Calculated properties

Compound; Space group; Theory; Calculated band-gap energy [eV]; experimental value
InS; Pnnm, No. 58; PBEsol; 0.8; band gap = 1.9 eV (single crystal, 300 K, optical measurements)
TaPNCl7; P21/c, No. 14; HSE06; 4.4; -